Simulation summary

Task: estimate the BLYP result for HfZrSbN (P-6m2).
Answer: density of states N(E) averaged over approximately EF ± 0.2 eV 0.403 states/eV per atom

Task: estimate the r²SCAN+rVV10 result for C12H14CdI2N2 (C2/c).
Answer: distance to the convex hull 132 meV/atom, crystal binding energy relative to isolated atoms 4.62 eV atom⁻¹, mass per unit volume 2.46 g/cm3 and formation energy per atom including spin-orbit coupling -0.137 eV atom⁻¹

Task: estimate the r2SCAN meta-GGA result for K2Pt5Cu43 (P3).
Answer: magnetic moment 0.0 μB/atom

Q: What does r2SCAN meta-GGA give for Ni2B (dinickel boride) (I4/mcm)?
A: The intrinsic resistivity at 300 K is 8 μΩ cm.
Experimentally, it has a resistivity of 14 μΩ cm (298 K).

Task: estimate the HSE06 hybrid DFT result for SrCa3O4 (strontium calcium oxide) (Pm-3m).
Answer: a-axis length 4.911 Å, mass per unit volume 3.811 g/cm3 and average nearest-neighbor distance 2.456 Å

Task: estimate the PET-OMat-S (machine-learned potential) result for Fe2Mn3Ni intermetallic (C2/m) (remark: not the ground state).
Answer: minimum optical phonon frequency ω_min at the Γ point (imaginary modes negative) 159.1 cm⁻¹

Q: What does r2SCAN meta-GGA give for Ca2Bi2TiTa2O12 (P1)?
A: The magnetic moment is 0.0 μB/atom.

Task: estimate the r²SCAN shifted to the HSE06 gap result for BeSiP2 (I-42d).
Answer: computed offset of the absorption onset above the band gap 1.29 eV, direct optical absorption onset E_onset at 10 μm⁻¹ 4.02 eV, direct optical absorption coefficient α at λ = 589 nm 0.00 per μm and ideal solar cell efficiency for a 0.5 μm thick absorber with direct absorption only 1.8 %

Task: estimate the r2SCAN meta-GGA result for Nb12MoIn3 intermetallic (Pmmm).
Answer: CIE 1976 lightness 82, color coordinate a* 1, CIELAB b* 4 and chroma C* 4

Q: What does DFT-LDA give for GaAl3P3Sb (Cm) (at 1 GPa)?
A: The computed smallest direct gap is 0.329 eV.

Q: What does r²SCAN+rVV10 give for YbBi2O4 (ytterbium bismuth oxide) (P21/m)?
A: The Yb spin moment magnitude (with SOC) is 0.49 Bohr magnetons and the net spin moment with SOC is 0.40 μB per formula unit.

Q: What does r²SCAN with HSE06 band edges give for a C-for-Al substitution in w-aluminum nitride?
A: The ZPL energy for hole capture by the 0 charge state is 3.89 eV, the structural relaxation energy after a defect of charge 0 captures a hole is 1.27 eV, the avg. phonon energy (h⁺ capture at q = 0) is 72 meV, the lower bound on the electron–phonon coupling strength (Huang–Rhys S) for hole capture at defect charge 0 is 17.6, the classical activation energy for non-radiative capture of a hole by the defect with charge 0 is 1.35 eV and the peak photon energy emitted if hole capture by the 0 charge state is radiative is 2.62 eV.

Task: estimate the HSE06 hybrid DFT result for FeVTe4 (C2/m).
Answer: computed VBM–CBM gap 0.0 eV

Task: estimate the MEAM (force field) result for FeCoNi6 intermetallic (Cmcm).
Answer: volume 11 Å³/atom

Task: estimate the an estimate of Ce³⁺'s light (r²SCAN+U ΔSCF and a learned potential's force constants) result for LuAM (LuAM).
Answer: Ce(III) luminescence Stokes shift (est.) 0.19 eV and estimated FWHM of each of the two Ce³⁺ emission bands at 300 K 186 meV

Q: What does HSE06 hybrid DFT give for TlZnRuCl6 (P312)?
A: The computed VBM–CBM gap is 1.9 eV.